Simulation summary

When orthorhombic CdPtSn2O6 [Cmmm, orthorhombic] is calculated with DFT-PBEsol, the lowest optical phonon at the zone centre (negative if imaginary) is 60.18 cm⁻¹. We ran DFT-HSE06 on hexagonal close-packed ruthenium (under uniaxial strain of -3% in the [11-20] direction) and found that its lowest optical phonon at the zone centre (negative if imaginary) is 206.9 cm⁻¹. We ran BEEF-vdW on orthorhombic molybdenum diboride (MoB2) [Pmmn, orthorhombic] and found that its lowest optical phonon at the zone centre (negative if imaginary) is 224.6 cm⁻¹. We ran rVV10 on monoclinic NSe [C2/c, monoclinic] (under 1 GPa pressure) and found that its lowest optical phonon at the zone centre (negative if imaginary) is 42.73 cm⁻¹. We ran DFT-r2SCAN on tetragonal La4Pd3O8 [I4/mmm, tetragonal] and found that its lowest optical phonon at the zone centre (negative if imaginary) is 21.16 cm⁻¹. We ran DFT-r2SCAN on MgHg2ZnSe4 [R3m] (+0.8% uniaxial strain along [0001]) and found that its lowest optical phonon at the zone centre (negative if imaginary) is 19.82 cm⁻¹. When CdZn3Se2Te2 [Cm] (+2.4% biaxial strain in the (001) plane) is calculated with DFT-r2SCAN, the lowest optical phonon at the zone centre (negative if imaginary) is 41.17 cm⁻¹. When rhombohedral Ti2Pd2GeSi [R3m, rhombohedral] is calculated with PET-OMat-S (machine-learned potential), the lowest optical phonon at the zone centre (negative if imaginary) is 97.67 cm⁻¹, the mean lattice thermal conductivity at 300 K is 21.29 W/(m K), the lattice thermal conductivity across the c axis at 300 K is 21.85 W/(m K), the lattice thermal conductivity along the c axis at 300 K is 20.17 W/(m K) and the mean lattice thermal conductivity at 300 K with a single isotope of each element is 22.65 W/(m K). When monoclinic PbSi4GeC4 [Cm, monoclinic] is calculated with DFT-r2SCAN, the lowest optical phonon at the zone centre (negative if imaginary) is 89.04 cm⁻¹. We ran DFT-PBEsol on Pt2Mo-type VNi2 (ε_biax = +1.6% in the (010) plane) and found that its lowest optical phonon at the zone centre (negative if imaginary) is 196.5 cm⁻¹. When tetragonal ordered Si0.5Ge0.5 [P-4m2, tetragonal] is calculated with DFT-r2SCAN, the lowest optical phonon at the zone centre (negative if imaginary) is 83.48 cm⁻¹, the mean lattice thermal conductivity at 300 K is 44.49 W/(m K), the lattice thermal conductivity across the c axis at 300 K is 50.18 W/(m K), the lattice thermal conductivity along the c axis at 300 K is 33.11 W/(m K) and the mean lattice thermal conductivity at 300 K with a single isotope of each element is 50.54 W/(m K). When monoclinic KCuH2 [C2/m, monoclinic] is calculated with DFT-r2SCAN, the lowest optical phonon at the zone centre (negative if imaginary) is 63.82 cm⁻¹, the mean electronic relative permittivity is 4.086 and the long-wavelength refractive index (mean over directions) is 2.021. We ran DFT-PBEsol on tetragonal CoNi5Si3 [I-4m2, tetragonal] and found that its lowest optical phonon at the zone centre (negative if imaginary) is 125.7 cm⁻¹. When orthorhombic Au3Ag4 [Immm, orthorhombic] (under uniaxial strain of +3.6% in the [010] direction) is calculated with DFT-PBEsol, the lowest optical phonon at the zone centre (negative if imaginary) is 30.13 cm⁻¹. We ran DFT-HSE06 on hexagonal Al2C [P63/mmc, hexagonal] and found that its lowest optical phonon at the zone centre (negative if imaginary) is 85.55 cm⁻¹. When monoclinic K2SnHfSe4 [P2/m, monoclinic] is calculated with SOGGA, the lowest optical phonon at the zone centre (negative if imaginary) is 55.06 cm⁻¹. We ran BEEF-vdW on cubic TiNbMoRu [F-43m, cubic] and found that its lowest optical phonon at the zone centre (negative if imaginary) is 194.9 cm⁻¹. We ran DFT-r2SCAN on trigonal InGaNAs [P3m1, trigonal] and found that its lowest optical phonon at the zone centre (negative if imaginary) is 34.48 cm⁻¹. Experimentally, TeO2 (alpha, tetragonal paratellurite, P41212) has an electronic permittivity of 5.38 (single crystal, along c, 300 K, FT-IR reflectance). Experimentally, TeO2 (phase not stated) has a refractive index of 2.26 (at 633 nm, circularly polarised light). When TeO2 [C2] is calculated with DFT-r2SCAN (remark: doubtful: it relaxed to a cell whose proportions differ from the given one's by over 8%), the lowest optical phonon at the zone centre (negative if imaginary) is 103.7 cm⁻¹, the mean electronic relative permittivity is 4.491 and the long-wavelength refractive index (mean over directions) is 2.119. We ran DFT-HSE06 on rhombohedral Mg2Pb3 [R-3m, rhombohedral] (shear strain of +3.6% between the [0001] and [11-20] directions) and found that its lowest optical phonon at the zone centre (negative if imaginary) is 10.51 cm⁻¹. When Mo5As2P3 [P-6m2] is calculated with PET-OMat-S (machine-learned potential), the lowest optical phonon at the zone centre (negative if imaginary) is 87.91 cm⁻¹. We ran DFT (LDA) on tetragonal CaSnP2 [I-42d, tetragonal] and found that its lowest optical phonon at the zone centre (negative if imaginary) is 74.71 cm⁻¹. When In3AlAs2Sb2 [Cmm2] is calculated with DFT-HSE06, the lowest optical phonon at the zone centre (negative if imaginary) is 47.63 cm⁻¹. We ran GFN1-xTB (tight binding) on Si4GeSn3 [Cmm2] (remark: doubtful: this method may have relaxed the cell to another structure than the given one) and found that its lowest optical phonon at the zone centre (negative if imaginary) is 31.89 cm⁻¹.